Computed values

r²SCAN gives LiCaPdH₃ [P6₃/mmc] a net magnetization of 0.00 μB/atom.
r2SCAN+U predicts that VMoF₆ [P312] has an average volume per atom of 12.5 Å³/atom.
r2SCAN+U gives VReF6 [R-3] a density ρ of 5.32 g/cm^3.
DD-r2SCANH with spin-orbit coupling predicts that HfSiO4 [I41/amd] has a theoretical E_gap of 8.61 eV. Experiment gives HfSiO4 (amorphous) a band gap of 6.0 eV.
PBEsol predicts that rutile OsO₂ has an average volume per atom of 10.5 Å³/atom. In the lab, it shows a volume of 10.75 Å³/atom (diffraction).
HSE06 gives CdZr(AsO₄)₂ [I-4m2] an E_f of -1.85 eV per atom.
r2SCAN+rVV10 gives Cs2LiNbS4 [Fddd] a net magnetization of 0.00 μB/atom.
r²SCAN gives Y₃Co₂Si₃ [Cmcm] (no spin) a density ρ of 5.38 g/cm^3, a cohesive energy per atom of 5.18 eV per atom and a DOS at the Fermi level of 0.62 per eV per atom.
r2SCAN+rVV10 gives TiS₂ [P-3m1] (+3% biaxial strain in the (0001) plane) an E(ε) − E(0) of 17.89 meV atom⁻¹ and an average in-plane normal stress (+ tensile, − compressive) of 5.022 GPa.
PET-OMat-S (machine-learned potential) predicts that rock-salt ZnSe has an average volume per atom of 19.5 Å³/atom. When ZnSe (F-43m) is measured, the volume is 22.76 Å³/atom (diffraction).
an independent-particle absorption spectrum (r2SCAN, shifted to HSE06's gap) predicts that Rb₂TeI₄Cl₂ [I4/mmm] (gap: HSE06, wavelength: 589, thickness: 500) has a theoretical optical absorption edge minus bandgap of 0.39 eV, a refractive index at a wavelength of 589 nm of 2.72 and an optical anisotropy Δn (589 nm) of 0.843.
r²SCAN predicts that Zr₃Bi [P6₃/mmc] has a net magnetization of 0.00 μB/atom.